We ran HISS on Ba2ZnBi2 (100) (space group No. 36) (9.7 Å thin film) and found that its calculated minimum direct energy gap is 0.938 eV.
We ran r²SCAN with HSE06 band edges on a phosphorus-on-gallium antisite defect in GaAl2P3 (space group No. 9) (under the most favorable growth conditions for the defect) and found that its E_f(q = +2, E_F = E_VBM) is -0.57 eV, its E_f(q = +1, E_F = E_VBM) is 0.61 eV, its E_f(q = 0, E_F = E_VBM) is 2.05 eV, its E_f(q = -1, E_F = E_VBM) is 4.26 eV and its E_f(q = -2, E_F = E_VBM) is 6.87 eV.
We ran r2SCAN meta-GGA on CaAuAl6 (space group No. 123) and found that its C11 is 144 GPa, its C12 is 28.2 GPa, its C13 is 60.5 GPa, its C33 is 139 GPa, its C44 is 55.7 GPa and its C66 is 34.6 GPa.
When Sr2Ni6B (space group No. 225) is calculated with r2SCAN meta-GGA, the Sr-site V_zz is 0.00 ×10²¹ V/m², the Ni-site V_zz is -0.40 ×10²¹ V/m², the quadrupole asymmetry parameter for nickel is 0.00, the Ni quadrupolar coupling constant C_Q (absolute value) is 1.55 MHz, the highest nuclear quadrupole resonance frequency of nickel is 0.774 MHz and the B-site V_zz is 0.00 ×10²¹ V/m².
We ran r2SCAN meta-GGA on La3Pd4Si2 (space group No. 12) and found that its Si-site V_zz is 0.82 ×10²¹ V/m² and its quadrupole asymmetry parameter for silicon is 0.74.
We ran a hybrid's calculation of manganese's light (HSE06 ΔSCF on r²SCAN+U's structure, scaled to measurement) on Sr2MgTeO6 (space group No. 12) and found that its emission energy E_em of Mn²⁺ is 2.06 eV.
When Sc5MgGa4 (space group P4/mmm) is calculated with r2SCAN meta-GGA, the C11 is 93.9 GPa, the C12 is 68.5 GPa, the C13 is 63.8 GPa, the C33 is 88.5 GPa, the C44 is 74.8 GPa and the C66 is 67.3 GPa.
We ran r²SCAN+rVV10 on K3Ca2US6 (space group No. 12) and found that its energy above the ground-state hull is 0.0 meV per atom, its cohesive energy per atom is 4.59 eV per atom, its volumetric mass density is 3.36 g/cm³ and its spin-orbit-corrected formation energy per atom is -1.958 eV per atom.